DFT results

[r²SCAN+rVV10] cubic cupric ferrite (space group Fd-3m, #227): cell volume per atom = 10 Å^3/atom
[HSE06 defect energies with mass action] titanium-doped MoTe₂ containing 20 mol% MoSe₂, with a dopant concentration of 10^18.98 cm⁻³, grown at 760 °C and anion share 0.8: log₁₀(solubility/cm⁻³) = 19.15, supersaturation (μ − μ_sat) = -0.0645 eV
[HSE] Sb₅Al₃P₄As₄ (space group P1, #1) (remark: doubtful: the step to a band edge, which was taken from another method's bands, may not hold here): calculated band gap = 0.4 eV
[GGA-PBEsol] 2H-silver aluminium oxide, external pressure of 8 GPa: a = 2.834 Å, lattice constant c = 12.06 Å, mass density = 6.604 g/cm3, average distance from each atom to its closest neighbor = 1.936 Å, minimum first-shell distance around O = 1.895 Å, first-shell O bond distance (max.) = 2.060 Å [measured: AgAlO2 (P63/mmc) at ambient pressure: a = 2.896, c = 12.219 Å (diffraction)]